DFT results

crystal; symmetry; system; expt.; method; remark; result
Al4PdBa; #51; -; -; DFT (r2SCAN); -; "Ba 5p PDOS per atom integrated over occupied states 5.9; centre of gravity of the occupied Ba 5p states with respect to the Fermi energy -13.88 eV; Pd 4d PDOS per atom integrated over occupied states 9.3; centre of gravity of the occupied Pd 4d states with respect to the Fermi energy -4.72 eV; Al 3p PDOS per atom integrated over occupied states 2.3; centre of gravity of the occupied Al 3p states with respect to the Fermi energy -3.36 eV"
PbSr2BaBr8; #47; -; -; r²SCAN+rVV10 shifted to the HSE06 gap; -; "photon energy at which the direct absorption coefficient reaches 1 μm⁻¹ 4.68 eV; theoretical offset of the absorption onset above the band gap 0.11 eV; photon energy at which the direct absorption coefficient reaches 10 μm⁻¹ 4.91 eV; direct absorption coefficient at 589 nm 0.00 per μm; ideal PCE at 0.5 μm absorber thickness (direct transitions only) 0.0 %"
WTiNiO6; #163; -; -; r²SCAN+U shifted to the HSE06 gap; -; "n_o(589 nm) 2.51; n (E ∥ c, λ = 589 nm) 2.30"
φ-AgIn2; I4/mcm; -; -; DFT (r2SCAN); -; "interband contribution to ε_2 at 0.5 eV 90; interband contribution to ε_2 at 0.75 eV 64; interband contribution to ε_2 at 1 eV 50; interband contribution to ε_2 at 1.25 eV 35; interband contribution to ε_2 at 1.5 eV 32; interband contribution to ε_2 at 2 eV 18"
HgRuZr2; #123; -; -; hybrid DFT (HSE06); -; bulk elastic modulus 146 GPa
HfTiIn2; P4/mmm; -; -; DFT (r2SCAN); -; "modulus of rigidity 58.1 GPa; elastic modulus 146 GPa; transverse contraction ratio 0.25; mass per unit volume 9.30 g/cm³; B 98.7 GPa; universal elastic anisotropy index 0.62"
KZn2BO3Cl2; #155; F replacing O, in the growth that favours it most; -; r²SCAN with HSE06 band edges; -; "formation energy at the VBM for charge state +1 -2.07 eV; formation energy at the VBM for charge state 0 2.27 eV; formation energy at the VBM for charge state -1 5.84 eV"
1T-TiSe2; P-3m1; -; -; r²SCAN+D4; -; magnetic moment per atom 0.00 μB/atom
TcRbF6; #166; -; -; DFT (r2SCAN); -; formation energy -2.61 eV atom⁻¹
Ni3Pt4Mn; #139; -; -; DFT (r2SCAN); -; "electronic density of states near the Fermi level (within about 0.4 eV) 0.860 states/eV per atom; spin polarization near the Fermi level -38.99 %; maximum local spin moment 3.828 μB"
NiMoO(PO4)2; Pnma; -; -; r²SCAN+U; -; "mean Ni Bader volume 9.0 Å3; mean Mo Bader volume 8.7 Å3; mean P Bader volume 2.8 Å3; mean O Bader volume 15.9 Å3"
WZnSr2O6; #14; -; highest zone-centre phonon 855 cm⁻¹ (powder, Raman); DFT (r2SCAN); without LO-TO splitting; maximum zone-center phonon frequency (no LO-TO splitting) 840 cm⁻¹
Sr4P2O (110) on hexagonal CdS (10-10); -; -; -; r²SCAN+rVV10; -; "interface separation energy 0.82 J/m2; shortest interatomic distance across the interface 2.55 Å; interface dipole barrier -2.22 eV"
AlCoMnTa; #216; at 3 GPa; -; DFT-PBEsol; -; "softest optical mode frequency at q = 0 (negative if unstable) 210.1 cm⁻¹; average κ_L at 300 K 24.14 W/m·K; orientation-averaged phonon thermal conductivity at 300 K for isotopically pure material 24.14 W/m·K"
Ir2TiWO8; #35; +0.5% biaxial strain in the (100) plane; -; PET-OMat-S (machine-learned potential); -; "E(ε) − E(0) 0.884 meV atom⁻¹; mean biaxial stress (tension positive) 2.485 GPa"
FeDySi; #129; -; -; DFT (r2SCAN); -; bulk elastic modulus 95 GPa
Ni6MnZr; #123; -; -; DFT (r2SCAN); -; "mean Zr Bader volume 11.9 Å3; mean Mn Bader volume 10.3 Å3; mean Ni Bader volume 12.4 Å3"
PtRu5Nb6; #12; -; -; DFT (r2SCAN); -; mean atomic volume 15.9 Å³/atom
TcCrOF5; #7; -; -; r²SCAN+U; -; mean atomic volume 12.3 Å³/atom
Fr3MnH6; Fm-3m; -; -; DFT (r2SCAN); -; "EFG tensor eigenvalue V_zz for Mn 0.00 ×10²¹ V/m²; EFG tensor eigenvalue V_zz for H 0.60 ×10²¹ V/m²; EFG asymmetry parameter η at the H site 0.00; modulus of the hydrogen nuclear quadrupole coupling e²Qq/h 0.041 MHz; highest nuclear quadrupole resonance frequency of hydrogen 0.031 MHz"
Mo2O11P2; #62; N replacing O, site 4c at 0.41 0.25 0.86; -; r²SCAN with HSE06 band edges; -; "ε(+/0) − E_v 0.41 eV; E_c − ε(+/0) 3.81 eV; ε(0/-) − E_v 2.21 eV; E_c − ε(0/-) 2.01 eV"
Zr5Ti5Ge6; Amm2; -; -; DFT (r2SCAN); -; formation energy -0.84 eV atom⁻¹
Mn5Ge3; #140; -; -; PBEsol+DMFT; -; "largest screened d-shell local moment in the paramagnetic phase 2.854 μB; maximum short-time (τ = 0) d-shell moment 3.200 μB"
Co2TiSi6; #164; -; -; DFT (LDA); doubtful: it includes the strain energy of another functional's geometry; formation energy -0.52 eV atom⁻¹
BiCd2O6P; #36; -; -; DFT (r2SCAN); -; formation energy -1.80 eV atom⁻¹
ZnGe2F6; C2/c; -; -; r²SCAN+rVV10; -; "mean net atomic charge of Zn from Bader analysis 1.52 e; mean net atomic charge of Ge from Bader analysis 1.52 e; mean net atomic charge of F from Bader analysis -0.76 e"
PtFe2Mn; #139; -; -; DFT (r2SCAN); -; "Mn 3d PDOS per atom integrated over occupied states 5.5; centre of gravity of the occupied Mn 3d states with respect to the Fermi energy -3.64 eV; Fe 3d PDOS per atom integrated over occupied states 6.6; centre of gravity of the occupied Fe 3d states with respect to the Fermi energy -3.13 eV; Pt 5d PDOS per atom integrated over occupied states 9.0; centre of gravity of the occupied Pt 5d states with respect to the Fermi energy -4.32 eV"
BiTeO4; #5; -; -; DFT (r2SCAN); signs depend on the cell's orientation; "piezoelectric constant e34 0.49 C/m²; piezoelectric constant e36 -0.53 C/m²"
Zn3CuSc3Si2 (10-10); #189; 11.1 Å film; -; hybrid DFT (HSE06); doubtful: it includes the strain energy of another functional's geometry; γ_surf 1.75 J/m2
Si3C; #115; -; -; r²SCAN + spin-orbit coupling; The undoped crystal's own electrons and holes change the coefficient by 10 μV/K or more up to 10²⁰ per cm³ at 300 K, up to 10²¹ at 600 K and up to 10²¹ at 900 K, and the second set's often at heavier doping and lower temperature too. Those values hang on the overlap, and on giving electrons and holes the same relaxation time. r2SCAN can close a real gap. HSE06 gives these bands no gap; "intrinsic σ/τ at 300 K 37 ×10¹⁸ per Ω m s; intrinsic σ/τ at 600 K 45 ×10¹⁸ per Ω m s; intrinsic σ/τ at 900 K 55 ×10¹⁸ per Ω m s"
GaAl4Se7; Pmn21; neutral Al-on-Se antisite (site 1 of 4), 24-atom cell; -; PBEsol+D3(BJ); -; electronic density of states near the Fermi level (within about 0.4 eV) 0.136 states/eV per atom
Sr3BN3; P4/mmm; -; -; DFT (r2SCAN); -; "electron DOS effective mass 0.36 m0; effective density of states in the conduction band at 300 K 5.3e+18 per cm³; CB1–CB2 separation 0.43 eV; m_h 0.83 m0; m*_DOS,h 2.6 m0; effective valence band density of states (300 K) 1.1e+20 per cm³"